Computed values

## orthorhombic BeGa2GeN4 (No. 31)
DD-RSH-CAM with spin-orbit coupling results
theoretical band gap: 4.5 eV

## orthorhombic Ag3SnF8 (No. 21)
hybrid DFT (HSE06) results
theoretical band gap: 0.0 eV

## trigonal Sn3SSe5 (No. 156)
DSH results
theoretical band gap: 1.6 eV
experiment: Sn3SSe5 (alloy, P-3m1): optical gap = 1.41 eV (300 K, piezoreflectance)

## trigonal RbAgPtCl6 (No. 149)
r2SCAN+rVV10 results
theoretical band gap: 1.5 eV

## TiCoCuSn (F-43m)
hybrid DFT (HSE06) results
theoretical band gap: 0.0 eV

## tetragonal ordered Fe3Ga0.5In0.5 (No. 123)
HSE12s results
remark: doubtful: it relaxed to a cell whose proportions differ from the given one's by over 8%
theoretical band gap: 0.0 eV

## monoclinic Na2BiFeO4 (No. 10), in the Na2TlFeO4 lattice
hybrid DFT (HSE06) results
theoretical band gap: 1.8 eV

## cubic NaBa2TcH6 (No. 225)
hybrid DFT (HSE06) results
theoretical band gap: 2.1 eV

## RbLuO2 (R-3m)
hybrid DFT (HSE06) results
theoretical band gap: 5.0 eV

## monoclinic Hg3Se2S (No. 5)
HSE06 with spin-orbit coupling results
theoretical band gap: 1.6 eV

## monoclinic AgFe(SeO4)2 (No. 12)
hybrid DFT (HSE06) results
theoretical band gap: 2.5 eV

## PdSiTe (Pca21), +3% biaxial strain in the (100) plane, other dimensions held
hybrid DFT (HSE06) results
theoretical band gap: 0.0 eV

## SnSeTe, atomically thin sheet, strained +1% along both in-plane axes
hybrid DFT (HSE06) results
theoretical band gap: 0.3 eV

## rhombohedral Rb4CdPu3S8 (No. 166)
r2SCAN+rVV10 results
theoretical band gap: 0.0 eV

## monoclinic Ag2CoV2S6 (No. 12)
hybrid DFT (HSE06) results
theoretical band gap: 1.3 eV

## rhombohedral K4CaBr6 (No. 167)
hybrid DFT (HSE06) results
theoretical band gap: 5.6 eV